Within BEEF-vdW, BaV2O6·H2O (space group P212121) is found to have a volume of 14.7 A^3/atom.
Al3CuNi2 (space group Imma) was studied in r2SCAN, where its volume equals 14.1 A^3/atom.
Sr2Ca3Zn2 (space group C2/m) was studied in LDA, where its volume equals 32.0 A^3/atom.
Within r2SCAN, Tl4AgZn3F12 (space group Im-3m) is found to have a volume of 14.7 A^3/atom.
Within r2SCAN, ZnCd2C3N6 (space group C2/m) (at 16 GPa) is found to have a volume of 10.6 A^3/atom.
Mg2In2S3Te2 (space group P-3m1) was studied in HSE06+D3, where its volume equals 26.1 A^3/atom.
Within r2SCAN+rVV10, C8H5CoKO5 (space group C2/c) is found to have a volume of 10.7 A^3/atom.
TaSe2 (space group R-3m) was studied in rVV10, where its volume equals 23.0 A^3/atom. Experimentally, TaSe2 (P63/mmc) has a volume of 21.75 Å³/atom (diffraction).
Y2Ni3Al9 (space group C2/c) was studied in r2SCAN, where its volume equals 15.7 A^3/atom.
Within r2SCAN, PbHg2Te3 (space group P-3m1) (at 1 GPa) is found to have a volume of 29.7 A^3/atom.
Within r2SCAN+rVV10, K2OsNbO6 (space group Fm-3m) is found to have a volume of 12.2 A^3/atom.
YCu2Se3 (space group C2/m) was studied in r2SCAN, where its volume equals 23.0 A^3/atom.
Gd3AlC (space group Pm-3m) (-3.6% biaxial strain in the (001) plane) was studied in HSE06, where its volume equals 23.0 A^3/atom.
A random alloy of Y5GeSn3 (space group Cmce) was studied in r2SCAN (remark: The cell didn't keep the structure that is given, since it was strained by 4%, so its values are those of a distorted form), where its volume equals 27.4 A^3/atom.
Within r2SCAN, Ge2Te3 (space group P-31m) is found to have a volume of 30.8 A^3/atom.
Al4As3Sb (space group R3m) was studied in GFN1-xTB (tight binding), where its volume equals 22.6 A^3/atom.